Simulation summary

* GaInZnO₄ in R3m: DFT-r2SCAN αV/3 at 100 K 1.5 ×10⁻⁶ K⁻¹, αV/3 at 200 K 4.4 ×10⁻⁶ K⁻¹, αV/3 at 300 K 6.0 ×10⁻⁶ K⁻¹, αV/3 at 400 K 6.8 ×10⁻⁶ K⁻¹, αV/3 at 500 K 7.3 ×10⁻⁶ K⁻¹, αV/3 at 700 K 7.7 ×10⁻⁶ K⁻¹
* Ga₄PtNi₃La₂ in P-4m2: DFT-r2SCAN Ni–Ga nearest-neighbor distance 2.42 angstrom, Pt–Ga nearest-neighbor distance 2.50 angstrom, La–Ni nearest-neighbor distance 3.21 angstrom
* V₂MgS₅O in Cm: DFT-PBEsol transverse wave speed cT in a polycrystalline solid 1.944 km/s, elastic Debye temperature θD 243.7 K
* BiAgSr₂S₄ in P2/m: r²SCAN+rVV10 Bi–S nearest-neighbor distance 2.82 angstrom, Ag–S nearest-neighbor distance 2.87 angstrom, Sr–S nearest-neighbor distance 2.94 angstrom
* BaSb₂S₄ in P2₁/c: r²SCAN and r²SCAN+rVV10 static dielectric constant κ 30
* Ca2Ta2VO8 in C2/c: r²SCAN+U mean Ca Bader volume 11.4 Å³, mean Ta Bader volume 9.6 Å³, mean V Bader volume 10.6 Å³, mean O Bader volume 13.4 Å³
* Rh₉Cr₂V in P4/mmm: DFT-r2SCAN volume dependence of the magnetic moment, ∂ln m/∂ln V 2.08, bulk modulus under hydrostatic loading 241 GPa
* β-TiAl₂O₅ in Cmcm: Boltzmann equation in r²SCAN off-diagonal share of the lattice thermal conductivity at 300 K from r2SCAN Boltzmann transport 6.70 %, lattice thermal conductivity anisotropy κ_max/κ_min at 300 K (r2SCAN) 1.15, minimum over directions of the r2SCAN lattice thermal conductivity (LTC) at 300 K 11.61 W/(m·K), mean relative phonon linewidth at 300 K (r2SCAN) 2.4 %, r2SCAN BTE lattice thermal conductivity at 300 K, averaged over x, y and z 12.47 W/(m·K); vs observed: thermal conductivity = 2 W/(m K) (tialite, ceramic, sintered at 1500 C, density only 2.9-3.0 g/cm3)
* HfMnF₆ in R-3, on the lattice of MnTiF6: DFT-r2SCAN lowest zone-center optical phonon frequency (negative if imaginary) 110.3 cm-1
* PtRu–a-SiO₂ interface: r²SCAN with HSE06 band edges (remark: a learned potential made the glass; doubtful) hole barrier height 4.31 eV
* Cd3ZnO4 in P-43m: PBEsol+SOC (remark: doubtful: so small a gap may close between the k-points) calculated band gap Eg 0.0 eV; vs observed: Cd3ZnO4 (alloy, Fm-3m): optical gap = 2.8 eV
* TiAl₂MgO₆ in R3: DFT-r2SCAN (remark: signs depend on the cell's orientation) ionic Pockels tensor component r33^ion -2.63 pm/V, ionic Pockels tensor component r11^ion -1.54 pm/V, ionic Pockels tensor component r22^ion 0.83 pm/V, ionic Pockels tensor component r13^ion 0.49 pm/V, ionic Pockels tensor component r51^ion -0.55 pm/V, ionic Pockels tensor component r41^ion -0.32 pm/V
* CdCu₂GeSe₄ in Pc: DFT-r2SCAN Pugh's ratio B/G 2.56, vl 4.11 km/s, transverse speed of sound 2.08 km/s, Debye velocity 2.33 km/s, Debye temperature θD 244 K, lower limit of lattice thermal conductivity 0.57 W/(m·K)
* CoBr2·2H2O in C2/m: r²SCAN+U+rVV10 Curie–Weiss temperature 5.9 K; vs observed: Curie-Weiss temperature = 0 K
* Ru₄SrSb₁₂ in Im-3, Sb and Sr on each other's sites, charge: 0: DFT-r2SCAN (remark: ends as another defect, in which an exchanged atom lies far from the site that it was given) close anti-site pair energy 2.69 eV
* C₆H₁₂Cl₂GeSe₂ in Cmc2₁: r²SCAN and r²SCAN+rVV10 ε∞ 3.68, ε0 − ε∞ 2.28, RI 1.92, Δn 0.464, reflectivity below the band gap 0.099, electronic polarisability 30.7 Å³ per formula unit
* NbFeSb in F-43m: DFT-r2SCAN C11 342 GPa, C12 97.8 GPa, C44 71.8 GPa
* perovskite ZnKF₃: optB88-vdW ΔHf -2.8 eV/atom
* AlGa₂Te₃ in C2/m: r²SCAN+rVV10 C44 12.6 GPa, C55 11.3 GPa, C66 16.8 GPa, C15 5.1 GPa, C25 5.3 GPa, C35 9.4 GPa
* LaScPt2Ga in I-4m2: DFT-r2SCAN electronic DOS at the Fermi energy 0.82 per eV per atom
* Bi₂Sb₂S₃ in R-3m: r²SCAN + SOC (remark: The undoped crystal's own electrons and holes change the coefficient by 10 μV/K or more up to 10¹⁸ per cm³ at 300 K, up to 10²⁰ at 600 K and up to 10²⁰ at 900 K, and the second set's often at heavier doping and lower temperature too. Those values, of which some even have their sign reversed, hang on the gap, and on giving electrons and holes the same relaxation time. r2SCAN usually makes a gap too narrow. HSE06 gives these bands a gap of 0.20 eV) undoped a-axis Seebeck coefficient at 300 K -17 μV/K, undoped a-axis Seebeck coefficient at 600 K -21 μV/K, undoped a-axis Seebeck coefficient at 900 K -32 μV/K, Seebeck coefficient along c at zero doping and T = 600 K -28 μV/K, Seebeck coefficient along c at zero doping and T = 900 K -56 μV/K
* Ru₃W in P6₃/mmc: Eliashberg theory (on r²SCAN's linear response, with PBEsol's spin-orbit correction) γ (r2SCAN, with SOC correction if any) 20.18 mJ/(mol K²), anisotropic Migdal–Eliashberg critical temperature Tc (r²SCAN, SOC-corrected where applicable) 10.0 K, electron-phonon coupling constant λ 0.88, isotropic Eliashberg Tc 9.4 K, spread of the SC gap Δ(k) over the FS (r2SCAN, incl. any SOC correction) 41 %, clean-limit London penetration depth (r2SCAN, with any spin-orbit correction) 51 nm
* Sc2AgAl2 in P4/mbm: DFT-r2SCAN C11 131 GPa, C12 68.8 GPa, C13 59.6 GPa, C33 120 GPa, C44 71.2 GPa, C66 56.3 GPa
* ordered Ge₀.₁₈₇₅Si₀.₈₁₂₅ in P1: r²SCAN + SOC (remark: The undoped crystal's own electrons and holes change the coefficient by 10 μV/K or more up to 10¹⁹ per cm³ at 900 K, and the second set's often at heavier doping and lower temperature too. Those values hang on the gap, and on giving electrons and holes the same relaxation time. r2SCAN usually makes a gap too narrow. HSE06 gives these bands a gap of 1.06 eV) undoped Seebeck coefficient along the best-conducting direction at 600 K -45 μV/K, undoped Seebeck coefficient along the best-conducting direction at 900 K -15 μV/K, S (undoped, second-best conducting axis, 600 K) -45 μV/K, S (undoped, second-best conducting axis, 900 K) -7 μV/K, zero-doping Seebeck coefficient at 600 K in the third most conductive principal direction -56 μV/K, zero-doping Seebeck coefficient at 900 K in the third most conductive principal direction -18 μV/K